First-principles data

crystal, space group, measured, method, remark, formation energy [eV/atom]
NaCl-type gallium(III) antimonide, -, GaSb (F-43m): formation enthalpy -41.8 kJ/mol (298 K), RPA@r2SCAN, -, 0.04
Ca2TiSnO6, No. 225, -, SevenNet-0 (machine-learned potential), -, -2.62
LaZn, No. 63, "LaZn (Pm-3m): formation enthalpy -59.99 kJ/mol (powder, 298 K, solution calorimetry in liquid tin)", r2SCAN meta-GGA, -, -0.29
Mn2Fe4Al3Sn3, No. 44, -, MACE-MPA-0 (machine-learned potential), -, -0.04
Ba3In2Ge4, No. 12, -, r2SCAN-L, doubtful: it includes the strain energy of another functional's geometry, -0.57
SrCuPF, No. 129, -, r2SCAN+rVV10, -, -2.04
Pb2TiSnO6, No. 99, -, SCAN, doubtful: it includes the strain energy of another functional's geometry, -2.05
Ta2ZrN3, No. 46, -, PET-OMat-S (machine-learned potential), -, -1.34
MnP4O12, No. 14, -, r2SCAN+U, -, -2.21
C12H12N2O2, P21/c, -, r2SCAN+rVV10, -, -0.15
Nb2CN, No. 44, -, SevenNet-0 (machine-learned potential), -, -0.55
Sc3GaN4, Cmmm, -, HSE06 hybrid DFT, -, -1.58
TaMoTe4, No. 6, -, r2SCAN+rVV10, -, -0.34
Ti4C2SnPb, No. 10, -, DFT (PBEsol), -, -0.71
TiF3 (titanium(III) fluoride), No. 65, TiF3 (R-3c): formation enthalpy -1412.1 kJ/mol (298 K), r2SCAN+U, -, -3.66
Ni6RhPt, No. 123, -, r2SCAN meta-GGA, -, -0.04